First-principles data

* trigonal calcium cadmium antimonide (CaCd2Sb2) [P-3m1, No. 164]: r2SCAN E_form -0.59 eV atom⁻¹
* monoclinic niobium dioxide chloride [P2_1/m, No. 11]: optB86b-vdW E_form -2.41 eV atom⁻¹
* orthorhombic Rb-Au compound Rb3Au7 [Cmmm, No. 65]: r2SCAN E_form -0.31 eV atom⁻¹
* SiSe2 [I-42d]: r2SCAN+rVV10 E_form -0.50 eV atom⁻¹ [measured: SiSe2 (phase not stated): formation enthalpy = -177.6 kJ/mol (single crystal, 298.15 K, fluorine combustion calorimetry)]
* hexagonal Cs6 Rb1 Sb1 Te1 [P-6, No. 174]: PBE E_form -0.47 eV atom⁻¹
* tetragonal C2 Hf1 Si1 [P-4m2, No. 115]: PBE E_form 0.02 eV atom⁻¹
* Li2MnF6 [P321]: r2SCAN+U E_form -2.90 eV atom⁻¹
* ErNi6Ge4 [P-6m2]: PBE E_form -0.48 eV atom⁻¹
* trigonal cesium potassium lutetium oxide (CsK2Lu3O6) [P-3m1, No. 164]: HSE06 E_form -2.76 eV atom⁻¹
* rhombohedral cobalt oxide (Co7O12) [R-3, No. 148]: r2SCAN+rVV10 E_form -1.24 eV atom⁻¹
* rhombohedral zirconium scandium boride (ZrSc2B6) [R-3m, No. 166]: PBEsol E_form -0.95 eV atom⁻¹
* Lu4RuOs [I422]: r2SCAN E_form -0.37 eV atom⁻¹
* rhombohedral strontium azide [R-3m, No. 166]: r2SCAN E_form -0.15 eV atom⁻¹ [measured: Sr(N3)2 (Fddd): formation enthalpy = 8.8 kJ/mol (298 K)]
* orthorhombic GeS [Pnma]: r2SCAN+rVV10 E_form -0.28 eV atom⁻¹ [measured: formation enthalpy = -69 kJ/mol (298 K)]
* CuSbI [P-3m1]: r2SCAN+D4 E_form -0.09 eV atom⁻¹
* ThNBr [P4/nmm]: HSE06+D3 E_form -2.19 eV atom⁻¹
* CaPb2GeS4 [R-3m]: r2SCAN E_form -0.95 eV atom⁻¹
* orthorhombic iridium tetrafluoride [Fdd2, No. 43]: PBE E_form -1.37 eV atom⁻¹
* cubic Rh-In compound RhIn3 [Pm-3m, No. 221]: PET-OMAD-S (machine-learned potential) E_form 0.00 eV atom⁻¹
* cubic Ag-Pd compound AgPd3 [Pm-3m, No. 221]: PBEsol E_form -0.02 eV atom⁻¹
* YAlN2 [P4/nmm]: MACE-MPA-0 (machine-learned potential) E_form -1.26 eV atom⁻¹
* orthorhombic cadmium aluminum telluride (Cd2Al2Te5) [Imm2, No. 44]: r2SCAN E_form -0.54 eV atom⁻¹
* orthorhombic distrontium silicide: r2SCAN+rVV10 E_form -0.48 eV atom⁻¹ [measured: formation enthalpy = -119.1 kJ/mol (powder, 298 K, Knudsen effusion mass spectrometry and weight loss)]
* Cr2ReO6 [P42/mnm]: r2SCAN+U E_form -2.14 eV atom⁻¹
* K2OSeCl4 [P4mm]: r2SCAN E_form -1.43 eV atom⁻¹
* orthorhombic cesium gold carbide (Cs3AuC4) [Pmmm, No. 47]: HSE06 E_form 0.26 eV atom⁻¹
* Lu2O3 [R-3c], no spin: HSE06 E_form -3.63 eV atom⁻¹ [measured: Lu2O3 (Ia-3): formation enthalpy = -452.8 kcal/mol (298 K, combustion calorimetry)]
* cubic scandium cobalt hydride (ScCoH3) [Pm-3m, No. 221]: r2SCAN E_form -0.41 eV atom⁻¹
* trigonal titanium niobium carbide (TiNbC) [P3m1, No. 156]: PET-OMat-S (machine-learned potential) E_form -0.57 eV atom⁻¹
* orthorhombic pentalithium aluminate [P222_1, No. 17]: r2SCAN E_form -2.33 eV atom⁻¹
* K3GdF6 [P21/m]: r2SCAN+rVV10 E_form -3.55 eV atom⁻¹
* hexagonal cesium magnesium bromide [P6_3/mmc, No. 194]: r2SCAN E_form -1.90 eV atom⁻¹